{"formula": "YCu4Al8", "sg": "I4/mmm, tetragonal", "xc": "DFT (r2SCAN)", "highest phonon frequency [cm-1]": 388, "mean phonon frequency [cm-1]": 220, "Debye temperature of the mean phonon frequency [K]": 422, "widest phonon gap [cm-1]": 15, "zero point energy [meV/atom]": 40.9, "isochoric specific heat at 298 K [J/(g K)]": 0.523}
{"formula": "Zn6Se2Te3S", "sg": "C2", "xc": "DFT (PBEsol)", "theoretical band gap [eV]": 0.0}
{"formula": "ordered Rb2Te0.5S0.5", "sg": "P4/mmm, tetragonal", "xc": "r2SCAN + SOC", "valence spin splitting [meV]": 0.00, "valence spin splitting coefficient α [eV Å]": 0.00, "conduction spin splitting [meV]": 0.00, "conduction spin splitting coefficient α [eV Å]": 0.00}
{"formula": "CaTe", "sg": "P63/mmc, hexagonal", "xc": "hybrid DFT (HSE06)", "theoretical band gap [eV]": 2.4, "measured": "CaTe (Fm-3m): optical gap 4.1 eV"}
{"formula": "ScInF4", "sg": "C2/c, monoclinic", "case": "vacancy on the F sublattice, site 8f at 0.11 0.1 0.94, in the growth that favours it most", "xc": "r2SCAN with HSE06 band edges", "remark": "further charges may be stable", "formation energy with Fermi level at valence band top (charge +1) [eV]": -0.03, "formation energy with Fermi level at valence band top (charge 0) [eV]": 1.99, "formation energy with Fermi level at valence band top (charge -1) [eV]": 4.49}
{"formula": "TlSrPuCl6", "sg": "P-31c, trigonal", "xc": "r2SCAN+U", "field gradient Vzz (Cl) [×10²¹ V/m²]": -3.65, "field gradient's asymmetry (Cl)": 0.87, "quadrupole coupling size (Cl) [MHz]": 7.21, "highest NQR line (Cl) [MHz]": 4.03}
{"formula": "cubic Na3SbSe4", "sg": "I-43m, cubic", "xc": "r2SCAN+rVV10", "shear modulus [GPa]": 6.4, "Young's modulus [GPa]": 17.8, "Poisson ratio": 0.38, "density [g/cm³]": 4.11, "hydrostatic bulk modulus [GPa]": 24.2, "universal anisotropy index": 1.2}
{"formula": "Be2BrCl3", "sg": "Cm", "xc": "r2SCAN+rVV10 shifted to the HSE06 gap", "refractive index at long wavelengths": 1.70, "electronic permittivity": 2.88, "refractive index at 589 nm": 1.72, "birefringence at long wavelengths": 0.060, "birefringence at 589 nm": 0.063, "Abbe number": 53}
{"formula": "MnGaGe", "sg": "P4/nmm", "case": "-3.6% biaxial strain in the (100) plane", "xc": "hybrid DFT (HSE06)", "magnetic moment [μB per atom]": 1.2, "measured": "unstrained MnGaGe (P4/nmm): saturation moment per atom 0.5533 μB (4.2 K, saturation magnetization)"}
{"formula": "RbAgSiF6", "sg": "P312", "case": "neutral Si interstitial, 27-atom cell, from the pure elements", "xc": "vdW-DF3-opt1", "remark": "doubtful: it includes the strain energy of another functional's geometry", "formation energy [eV]": 2.9}
{"formula": "NaSrVF6", "sg": "P312, trigonal", "xc": "r2SCAN+U", "formation energy [eV per atom]": -3.5}
{"formula": "ordered In0.5Ga1.5O3", "sg": "P-1, triclinic", "case": "Mg dopant on an In site", "xc": "hybrid DFT (HSE06)", "remark": "further charges may be stable", "transition level above valence band (0/-1) [eV]": 0.87, "transition level below conduction band (0/-1) [eV]": 2.89}